Computed values

Formula & Space group & experimental value & Method & Remark & Ratio of bulk modulus to shear modulus & Compressional wave velocity [km/s] & Transverse speed of sound [km/s] & Average sound velocity [km/s] & Debye temperature θ$_D$ [K] & Minimum lattice thermal conductivity κ$_{min}$ [W/(m K)] \\
\hline
monoclinic La$_2$PdCu$_2$ & C2/m & - & r2SCAN & metallic, and in good metals electrons carry most of the heat & 3.54 & 3.40 & 1.54 & 1.74 & 181 & 0.44 \\
MnTiVSe2S2 & Cm & - & r2SCAN & - & 1.60 & 4.97 & 2.90 & 3.22 & 358 & 0.84 \\
KCdAs & P4/nmm & - & r²SCAN+rVV10 & - & 1.79 & 3.50 & 1.98 & 2.20 & 218 & 0.46 \\
orthorhombic Sr$_4$RhCu$_3$ & Pmm2 & - & r2SCAN & metallic, and in good metals electrons carry most of the heat & 1.93 & 3.33 & 1.84 & 2.05 & 202 & 0.43 \\
monoclinic Ba$_8$Rh$_2$Pt & C2/m & - & r²SCAN+rVV10 & metallic, and in good metals electrons carry most of the heat & 2.30 & 2.02 & 1.06 & 1.18 & 98 & 0.18 \\
orthorhombic HfFe$_6$Al$_6$ & Immm & - & r2SCAN & metallic, and in good metals electrons carry most of the heat & 1.35 & 6.44 & 3.93 & 4.34 & 542 & 1.4 \\
orthorhombic Ca$_2$ZnO$_3$ & Immm & - & r2SCAN & - & 3.32 & 6.54 & 3.03 & 3.41 & 439 & 1.3 \\
P & P-3m1 & P (Cmce): Debye temperature = 306 K (single crystal, calorimetric, relaxation calorimetry) & r²SCAN+rVV10 & - & 1.15 & 5.53 & 3.51 & 3.86 & 413 & 0.90 \\
tetragonal Sr$_2$Cu$_3$GaGe$_4$ & P$\bar{4}$m2 & - & r2SCAN & metallic, and in good metals electrons carry most of the heat & 2.09 & 4.42 & 2.39 & 2.67 & 298 & 0.72 \\
triclinic Sc$_3$WMn$_8$ & P1 & - & r2SCAN & metallic, and in good metals electrons carry most of the heat & 1.10 & 4.96 & 3.18 & 3.49 & 414 & 1.0 \\
triclinic C$_{13}$H$_9$ClO$_2$ & P$\bar{1}$ & - & r²SCAN+rVV10 & - & 2.77 & 3.40 & 1.68 & 1.88 & 259 & 0.80 \\
LaNi5As2 & Immm & - & r2SCAN & metallic, and in good metals electrons carry most of the heat & 2.70 & 5.05 & 2.52 & 2.82 & 344 & 0.94 \\